DFT results

- NbTiMo2 (No. 225): GGA-PBEsol frequency of the lowest Γ-point optical mode (negative values denote imaginary frequencies) 179.7 1/cm, λep 0.647, electronic MFP λe (T = 300 K) 5.228 nm
- benitoite-type BaTiGe3O9, ion: Cu, by: interstitial, directions: 1: r2SCAN (on a learned potential's structures, which DFT didn't relax again where its forces were small, with any size correction from that potential's own relaxations) Em(Cu_i) 1.56 eV
- NdPtAl2Si (I4mm): GGA-PBE calculated density 7.30 g/cc, energy relative to competing phases -39 meV per atom, DOS at the Fermi level 0.25 per eV per atom
- CsTl4Cl5 (No. 166): r²SCAN formation energy from the elements -1.36 eV atom⁻¹
- RbBiHf2O6 (Pmm2): HSEsol calculated Eg 4.93 eV
- cubic caesium lead bromide, at 3 GPa: revPBE+SOC mh* (harmonic average over directions) 0.081 mₑ; vs measured: CsPbBr3 (Pnma) at ambient pressure: hole mass = 0.26 m_e (angle-resolved photoelectron spectroscopy)
- CoF3 (C2/c): r2SCANh calculated direct gap Eg^dir 2.96 eV, calculated density 4.03 g/cc; vs measured: CoF3 (R-3c): density = 3.89 g/cm³ (293 K)
- Li3ZnGe (No. 160): r²SCAN V/N 14.5 A^3/atom